UPt2 (I4/mmm)
functional: r²SCAN
average volume per atom: 20 A^3/atom
experimental value: UPt2 (Cmcm): volume = 18.61 Å³/atom (diffraction)

tin dioxide (Pbca), Sn_i^{0} defect, 48-atom supercell, Sn-rich conditions
functional: PBEsol
defect formation enthalpy ΔHf: 4.3 eV

FeAsTe (P21/c)
functional: r²SCAN+rVV10
average volume per atom: 18 A^3/atom

rubidium tungstate (C2/m)
functional: the static χ⁽²⁾, static, by perturbation theory
zero-frequency NLO coefficient d for co-polarized fields, maximized over direction: 0.00 pm/V
zero-frequency second-order non-linear optical coefficient d of the powder: 0.00 pm/V

Cu2RhAg (P3m1)
functional: PBEsol
crystallographic density Dx: 10.50 g/cm3
mean NN distance: 2.563 Å
a: 2.672 Å
cell parameter along the c axis: 8.644 Å
⟨dNN⟩ (Cu site, 12-fold coordination): 2.621 Å

PdBrCl (P21/c)
functional: HSE06
computed E_gap: 2.4 eV

WSeTe (P63mc), (0001)-plane biaxial strain: -2.25%
functional: PBE+D3(BJ)
computed E_gap: 0.8 eV

As4P3I3 (Cm), 2D form, N = 2 layers
functional: PET-OMat-S+D3(BJ) (machine-learned potential)
cleavage energy Ecl: 0.4 J/m²

Tl2CdSnSe4 (I-42m)
functional: r²SCAN
crystallographic density Dx: 6.87 g/cm3
energy above the convex hull of competing phases: -11 meV/atom
crystal binding energy relative to isolated atoms: 2.90 eV/atom
experimental value: density = 7.144 g/cm³ (α, tetragonal, from X-ray lattice parameters)

Ti2AlSi3 (Amm2)
functional: PBEsol
computed E_gap: 0.0 eV

Ti3Co3BeSi2 (P-62m)
functional: PBE
maximum local moment m_max: 0.42 Bohr magnetons
volume magnetization μ0M: 0.14 T
modulus of the electron spin polarization P(EF): 23 %
energetic preference for ferromagnetism over the lowest-lying alternative ordering: 0.1 meV per magnetic atom

Na2LiAgTe2 (Pmc21)
functional: r²SCAN+rVV10, at 0 K, by one route
Ps: 23.1 μC/cm2

CaCu4P2 (P42/mnm)
functional: r²SCAN
average volume per atom: 14 A^3/atom

ilmenite-type TlSbO3
functional: r²SCAN+rVV10
crystallographic density Dx: 7.21 g/cm3
crystal binding energy relative to isolated atoms: 4.17 eV/atom

RbLaO2 (R-3m), at 5 GPa
functional: PBEsol
lowest optical-branch frequency at the BZ center (negative for an imaginary mode): 75.04 cm⁻¹
average lattice thermal conductivity at room temperature: 6.478 W/mK
lattice thermal conductivity perpendicular to the c axis at room temperature: 7.773 W/mK
lattice thermal conductivity in the c direction at room temperature: 3.887 W/mK
average κL at room temperature (isotopically pure): 6.517 W/mK

chalcopyrite CuBSe2, temperature: 300
functional: PBEsol
κL in the highest-conductivity direction (BTE, PBEsol, 300 K): 8.54 W/mK
lowest directional κL at room temperature from the PBEsol phonon Boltzmann transport equation: 8.24 W/mK
PBEsol-BTE phonon thermal conductivity anisotropy factor (maximum/minimum) at room temperature: 1.04
directionally averaged isotopically pure lattice thermal conductivity κ_lat at room temperature from the Boltzmann transport equation with the PBEsol functional: 8.70 W/mK
PBEsol-BTE average phonon linewidth normalized by frequency at room temperature: 1.1 %
Λ50 (PBEsol phonon BTE, 300 K): 99.9 nm

KYTe2 (R-3m)
functional: PBEsol
average volume per atom: 34 A^3/atom

Bi4NiCoO8 (P4cc)
functional: r²SCAN+U
average volume per atom: 15 A^3/atom

Lu2PtO4 (Cmce)
functional: r²SCAN
total magnetic moment per atom: 0.0 μB/atom

BaNd2ZnO5 (I4/mcm)
functional: r²SCAN
average volume per atom: 15 A^3/atom
experimental value: volume = 14.72 Å³/atom (diffraction)

Na4OI2 (I4/mmm)
functional: r²SCAN+rVV10
computed E_gap: 3.0 eV

Al2Ga2P3As (Pm), [100] axis strained uniaxially by -1.6%
functional: r²SCAN+D4
harmonic average of the effective mass of holes over crystal directions: 0.338 mₑ

GaAlO3 (R3m), (0001) plane strained biaxially by +1%, remaining dimensions unchanged
functional: PBE+D3(BJ)
computed minimum direct band gap: 1.865 eV
experimental value: GaAlO3 (alloy, R-3c): band gap = 6.45 eV (film, XPS energy-loss onset)

silver (Fm-3m), (001)-plane biaxial strain: -1%
functional: PBEsol
basal-plane ρe-ph at room temperature: 1.615 μΩ·cm
c-axis resistivity due to electron-phonon scattering at room temperature: 1.621 μΩ·cm
EPC constant λ: 0.120
electron mean free path λ (300 K): 53.23 nm
experimental value: unstrained Ag (Fm-3m): resistivity = 1.6 μΩ cm (bulk), electron–phonon coupling constant = 0.1 (empirical, from tunnelling, Tc and specific heat); unstrained Ag (fcc, Fm-3m): resistivity = 1.6 μΩ cm (293 K)

KMo2P2 (I4/mmm)
functional: PBE
computed E_gap: 0.0 eV

NaPb3SbS5 (P1)
functional: r²SCAN with spin-orbit coupling
fraction of the CBM spin texture along a single axis (r2SCAN): 81 %
r2SCAN spin splitting at the conduction band minimum: 75 meV
r2SCAN share of the spin texture along one axis near the VBM: 79 %
VBM spin splitting (r2SCAN): 27 meV
Rashba coupling strength αR at the bottom of the conduction band in r2SCAN: 1.18 eV Å

MgCd2SnO4 (P3m1)
functional: PBEsol
DOS near EF (about ±0.2 eV): 0.094 states/eV per atom

Rb3MoO4F (R3m)
functional: r²SCAN
total magnetic moment per atom: 0.0 μB/atom

C impurity in GaN
functional: VASP (PBE+U)
level position in the gap, Et − E_VBM: 0.8810 eV
nonradiative hole capture barrier: 0.205 eV
temperature of the DLTS peak: 402 K
energy of the luminescence band: 2.05 eV

rhombohedral chromium(III) chloride (R-3), 2D form, N = 2 layers
functional: r²SCAN
computed E_gap: 2.4 eV
experimental value: CrCl3 (2D monolayer of edge-sharing CrCl6 octahedra, R-3): band gap = 2.68 eV (monolayer, film, 4.3 K, scanning tunnelling spectroscopy)

LiLa3 (Pm-3m)
functional: AM05
remark: doubtful: the cell and its end members may not have kept one structure
ΔE_mix vs. Fm-3m La and Fm-3m Li: 149.1 meV/atom

hcp Re (P63/mmc), +1.2% biaxial strain in the (0001) plane
functional: r²SCAN
remark: doubtful
⟨vF⟩: 4.839 10⁵ m/s